Calculated properties

r2SCAN+U run on orthorhombic Gd3 O16 V4 Y1 in C222 finished: shear modulus = 50 GPa, Young's modulus = 133 GPa
r2SCAN+rVV10 run on KAmBr3 in Cmcm finished: effective density of valence states at 300 K = 6.1e+20 per cm³, distance to the next valence band of its spin = 0.00 eV
AM05 run on alpha-MnSe in Fm-3m (remark: not the ground state) finished: volume = 18.6 Å³ per atom; vs measured: volume = 20.66 Å³/atom (diffraction)
r2SCAN+U+rVV10 run on rhombohedral K6Na2MnMo6O24·12H2O in R-3m finished: volume = 11.6 Å³ per atom
r2SCAN run on Tl2SeO4 in Pnma finished: percent change of axes for 1 percent of volume (a) = 0.35, percent change of axes for 1 percent of volume (b) = 0.04, percent change of axes for 1 percent of volume (c) = 0.60
HSE06 + SOC run on Ba2Ta6O15(TeO3)2 in C2/m, electrons finished: Seebeck coefficient at 300 K (doping 1e+18 per cm³) = -537 μV/K, Seebeck coefficient at 300 K (doping 1e+19 per cm³) = -343 μV/K, Seebeck coefficient at 300 K (doping 1e+20 per cm³) = -183 μV/K, Seebeck coefficient at 300 K (doping 1e+21 per cm³) = -90 μV/K
HSE06 + SOC run on orthorhombic Ga1 N1 O2 Zn2 in Cmc2_1, electrons finished: highest power factor over relaxation time (300 K) = 1.9 ×10¹⁰ W/(m K² s), highest power factor over relaxation time (600 K) = 5.3 ×10¹⁰ W/(m K² s), highest power factor over relaxation time (900 K) = 9.6 ×10¹⁰ W/(m K² s)
r2SCAN run on V3NiRu4 in I4/mmm finished: unscreened plasma energy of free electrons = 3.83 eV, least unscreened plasma energy over polarisations = 3.77 eV, lowest plasmon = 10.63 eV, plasmonic quality −ε1/ε2 at 633 nm = 0.05, sunlight absorbed by an opaque piece = 33 %, daylight through a 10 nm film = 9 %